- Zr4ZnC2Bi (P-6m2), -1% biaxial strain in the (10-10) plane: r²SCAN V/N 17.7 Å3/atom
- Nb6CrRu5 (Cmmm): r²SCAN V/N 15.6 Å3/atom
- Ba6SrCa2Zn3 (Cmm2), +1.5% biaxial strain in the (001) plane: r²SCAN V/N 45.2 Å3/atom
- Sn2TiS2Se4 (P-3m1), +1.5% biaxial strain in the (0001) plane: HSE06+D3(BJ) V/N 22.9 Å3/atom
- V3Rh3Pt2 (Pmmm): r²SCAN V/N 13.9 Å3/atom
- Ga4Al2As3P3 (P3m1): WC V/N 21.7 Å3/atom
- Cs2Cu2Cd2Se3S (Cm), +0.75% uniaxial strain along [100]: r²SCAN V/N 29.5 Å3/atom
- A15 Cr3Ga: revTPSS V/N 11.7 Å3/atom; vs measured: volume = 12.58 Å³/atom (diffraction)
- MgLi2SnTe4 (I-4), at 1 GPa: WC V/N 31.6 Å3/atom
- Tl2HgTeSe (P21/m): r2SCAN+rVV10 V/N 31.1 Å3/atom
- CuNiPdO4 (P4122): r²SCAN V/N 10.5 Å3/atom
- ScInSi2O7 (C2): MACE-MPA-0 (machine-learned potential) V/N 12.2 Å3/atom
- BaSr2CaHf2Ti2O12 (R3m): MACE-MPA-0 (machine-learned potential) V/N 13.5 Å3/atom
- K2GeAs2 (Ibam): r2SCAN+rVV10 V/N 30.2 Å3/atom; vs measured: volume = 30.58 Å³/atom (diffraction)
- Cs3RbK2I6 (C2/m): r2SCAN+rVV10 V/N 50.4 Å3/atom
- Cu2InScO4 (C2/m): GGA-PBEsol V/N 13.2 Å3/atom
- Hf3Al (Pm-3n): HSE06 V/N 20.8 Å3/atom
- Al2Ge3 (Fmmm): HSE06 V/N 17.7 Å3/atom
- Co0.5Rh1.5Si (Pnma), random alloy: r²SCAN V/N 12.7 Å3/atom
- SrNp2F12 (I4/mcm): r²SCAN V/N 16.2 Å3/atom
- lead(IV) sulfide (PbS2) (Pa-3): r²SCAN V/N 27.7 Å3/atom
- In3BN3Sb (P3m1): r2SCAN+rVV10 V/N 16.5 Å3/atom
- Tl2NiI4Br2 (C2/m): r2SCAN+U+rVV10 V/N 33.4 Å3/atom
- YNiHgSi2 (I-4m2): optB86b-vdW V/N 17.3 Å3/atom
- IrCo2GeSi2 (Amm2): r²SCAN (remark: doubtful) V/N 12.2 Å3/atom
- Ge6SSeTe4 (P3m1): r2SCAN+rVV10 V/N 25.3 Å3/atom
- SrPdCd4 (F-43m): WC V/N 21.2 Å3/atom
- D022 niobium trialuminide, -1.6% biaxial strain in the (110) plane: MACE-MPA-0 (machine-learned potential) V/N 15.0 Å3/atom
- Hf3Ru4P4 (Immm): r²SCAN V/N 14.8 Å3/atom
- pyrochlore Lu2Ti2O7 (Fd-3m), at 3 GPa: MACE-MPA-0 (machine-learned potential) V/N 11.3 Å3/atom
- TlInCl6 (C2), -1.2% biaxial strain in the (001) plane: r2SCAN+D3(BJ) V/N 26.7 Å3/atom
- beta-mercury sulfide (F-43m): r2SCAN+D3(BJ) (remark: doubtful) V/N 25.8 Å3/atom; vs measured: volume = 25.05 Å³/atom (diffraction)